First-principles data

Calculations on an InI(111) (Cmcm)/SrCuAs(10-12) (P63/mmc) stack with r²SCAN+rVV10 yield a W_sep of 0.920 J/m^2, a minimum interfacial distance of 2.73 Å and an interfacial dipole shift of 0.717 eV.
With r²SCAN, we obtain for aluminum antimonate (AlSbO4) (Pnc2) an average volume per atom of 10.1 Å3/atom.
Calculations on a neutral missing K atom in ordered Cs0.75K0.25Cl (Cmmm) (32-atom cell, from the pure elements) with PET-OMat-S (machine-learned potential) yield a formation enthalpy of 2.96 eV.
With r²SCAN+rVV10, we obtain for an electron trapped by its own lattice distortion in In4HgP4S (R3m) (remark: no self-trapped carrier was found) a stabilisation energy of the self-trapped state of 0.00 eV.
With r²SCAN, we obtain for Sr2Pt4AgSn3 (P-4m2) a volumetric mass density of 10.3 g/cm^3.
With r²SCAN, we obtain for Tl2PtU3O12 (R-3m) a number of 6s electrons per thallium atom in filled states of 1.9, a mean energy of the filled thallium 6s states measured from the valence band edge of -3.70 eV, a number of 6p electrons per thallium atom in filled states of 0.3, a mean energy of the filled thallium 6p states measured from the valence band edge of -2.89 eV, a number of 5d electrons per platinum atom in filled states of 7.4 and a mean energy of the filled platinum 5d states measured from the valence band edge of -3.70 eV.
Calculations on TcAg2TlCl8 (P-1) with r²SCAN+rVV10 yield a size of the Tc NMR quadrupolar coupling C_Q of 10.1 MHz and a highest Tc NQR frequency of 1.68 MHz.
Calculations on ordered Ba0.5Sr0.5CO3 (C2/c) with r²SCAN yield an elastic modulus c44 of 20.8 GPa, an elastic modulus c55 of 24.7 GPa, an elastic modulus c66 of 36.1 GPa, an elastic modulus c15 of 6.9 GPa, an elastic modulus c25 of -4.1 GPa and an elastic modulus c35 of 19.0 GPa.
Calculations on AlAgCuZr (F-43m) with r²SCAN yield an ε″ (interband, 0.5 eV) of 0.97, an ε″ (interband, 0.75 eV) of 5.0, an ε″ (interband, 1 eV) of 11, an ε″ (interband, 1.25 eV) of 16, an ε″ (interband, 1.5 eV) of 20 and an ε″ (interband, 2 eV) of 14.
With HSE06+SOC, we obtain for hole carriers in ZrBa2Se2S2 (I4/mmm) a max. power factor/τ (T = 300 K) of 16 ×10¹⁰ W/(m K² s), a max. power factor/τ (T = 600 K) of 36 ×10¹⁰ W/(m K² s) and a max. power factor/τ (T = 900 K) of 45 ×10¹⁰ W/(m K² s).
With r²SCAN, we obtain for In3Pt12W (P4/mmm) a total m_s (with SOC) of 0.11 μB per formula unit.
With LDA, we obtain for NiSrBr6 (R-3m) (remark: doubtful: it relaxed to a cell whose proportions differ from the given one's by over 8%; without LO-TO splitting) a highest phonon wavenumber at q = 0 (without LO–TO splitting) of 269 cm⁻¹.
Calculations on wurtzite boron phosphide (-1% biaxial strain in the (0001) plane) with PET-OMAD-S (machine-learned potential) yield an average volume per atom of 11.4 Å3/atom. As measured, unstrained BP (F-43m) has a volume of 11.68 Å³/atom (diffraction).
Calculations on diffusion of interstitial Fe in bulk 2H-tungsten disulfide (neutral charge state, unpaired electrons: 2) with r²SCAN yield an energy barrier for migration within the (0 0 1) plane of 0.71 eV.
Calculations on copper silver selenide (AgCuSe) (Cm) with r²SCAN+rVV10 yield a number of 4d electrons per silver atom in filled states of 9.8, a mean energy of the filled silver 4d states measured from the valence band edge of -4.61 eV, a number of 3d electrons per copper atom in filled states of 9.7, a mean energy of the filled copper 3d states measured from the valence band edge of -2.58 eV, a number of 4p electrons per selenium atom in filled states of 4.8 and a mean energy of the filled selenium 4p states measured from the valence band edge of -3.40 eV.
With HISS, we obtain for CuMnAu4 (P2/m) an average volume per atom of 16.5 Å3/atom.
With r²SCAN, we obtain for Al4GaW (P6322) a Fermi-level density of states of 0.13 per eV per atom.
Calculations on LiRb5O2Se (P4/mmm) with r²SCAN yield an E_g (r2SCAN, no SOC) of 1.24 eV.
Calculations on GaBe5Fe5Si4 (I4) with r²SCAN yield a formation energy from the elements of -0.15 eV/atom.
With r²SCAN+rVV10, we obtain for TiInBa2Te5 (Cmc21) a largest spin magnetic moment in an atom-centered sphere of 0.96 Bohr magnetons and a ΔE (lowest non-altermagnetic order minus lowest altermagnetic order) of -0.3 meV per magnetic atom.
With r²SCAN+U, we obtain for PuCdF6 (R-3m) a VBM offset between the two spin channels of 1.49 eV and an E_CBM(opposite spin) − E_CBM of 1.01 eV.
Calculations on spinel magnesium manganite (I41/amd) (at 600 K) with r²SCAN+U yield a 50% thermal conductivity accumulation frequency at 100 nm grain size of 103 cm⁻¹ and a 90% thermal conductivity accumulation frequency at 100 nm grain size of 395 cm⁻¹.
With r²SCAN with HSE06 band edges, we obtain for a missing Zr atom in Zr3Ba4O10 (I4/mmm) (site 4e at 0 0 0.14) (remark: further charges may be stable) an E(0/2-) - E_VBM of 1.40 eV, an E_CBM - E(0/2-) of 3.29 eV, an E(3-/4-) - E_VBM of 1.88 eV and an E_CBM - E(3-/4-) of 2.80 eV.
Calculations on BiCu2Y2 (P4/mbm) with r²SCAN yield an elastic modulus c11 of 130 GPa, an elastic modulus c12 of 51.3 GPa, an elastic modulus c13 of 48.9 GPa, an elastic modulus c33 of 123 GPa, an elastic modulus c44 of 40.6 GPa and an elastic modulus c66 of 37.5 GPa.
Calculations on a Ga-on-Sb antisite in zinc blende gallium antimonide (F-43m) with HSE06 yield a net spin magnetic moment m_s at defect charge -2 of 0 Bohr magnetons.
Calculations on lithium orthotitanate (Li4TiO4) (Cmcm) with r²SCAN shifted to the HSE06 gap yield a refractive index n (λ → ∞) of 1.77, a high-frequency dielectric constant ε_∞ of 3.14, a refractive index at 589 nm of 1.80, a birefringence Δn at long wavelengths of 0.068, an optical birefringence at 589 nm of 0.073 and a reciprocal dispersive power of 41.
Calculations on SnZnCu2S3Se (P1) (+2% uniaxial strain along [010], other dimensions held) with PET-OMAD-S+D3(BJ) (machine-learned potential) yield a strain energy of 2.369 meV per atom and an applied uniaxial stress (σ > 0 for tension) of 1.929 GPa.
Calculations on Ba3CaRhO6 (R-3c) with r²SCAN yield an electron effective mass in the ab plane of 4.7 m_e and a m_e*[001] of 8.0 m_e.
Calculations on CrSeS (P63mc) with r²SCAN+rVV10 yield a theoretical direct gap E_g^dir of 0.57 eV.
Calculations on HgCaGe (P63mc) with r²SCAN yield an ε″ (interband, 0.5 eV) of 3.1, an ε″ (interband, 0.75 eV) of 9.4, an ε″ (interband, 1 eV) of 11, an ε″ (interband, 1.25 eV) of 16, an ε″ (interband, 1.5 eV) of 21 and an ε″ (interband, 2 eV) of 33.
Calculations on Zn2PtRh (Fm-3m) with r²SCAN yield a shear modulus of 79.5 GPa, a Young's modulus of elasticity of 211 GPa, a negative ratio of transverse to axial strain of 0.32, a volumetric mass density of 13.1 g/cm^3, a K of 200 GPa and an elastic anisotropy index Aᵁ of 0.73.
With r²SCAN+rVV10 with HSE06 band edges, we obtain for a Cr dopant on a Mo site in orthorhombic molybdenum trioxide (in equilibrium with the phases into which the crystal would decompose) a ΔH_f (E_F = E_VBM + E_g/2) of 1.44 eV.